Computed values

Within r²SCAN, Sc4S3 (Cmmm) (remark: metallic, and in good metals electrons carry most of the heat) is found to have a κel at 300 K from the Wiedemann–Franz relation of 15 W m⁻¹ K⁻¹, a K/μ of 1.71, a P-wave velocity VP of 6.95 km s⁻¹, a transverse acoustic velocity of 3.98 km s⁻¹, an average sound speed v_avg of 4.42 km s⁻¹, a θD of 492 K and a κ_min of 1.2 W m⁻¹ K⁻¹.
hexagonal niobium disilicide was studied in r²SCAN (remark: metallic, and in good metals electrons carry most of the heat), where its κel at 300 K from the Wiedemann–Franz relation equals 24 W m⁻¹ K⁻¹, its K/μ equals 1.21, its P-wave velocity VP equals 8.25 km s⁻¹, its transverse acoustic velocity equals 5.17 km s⁻¹, its average sound speed v_avg equals 5.69 km s⁻¹, its θD equals 694 K and its κ_min equals 1.7 W m⁻¹ K⁻¹. Experiment gives it a Debye temperature of 688 K (from elastic constants, resonant ultrasound).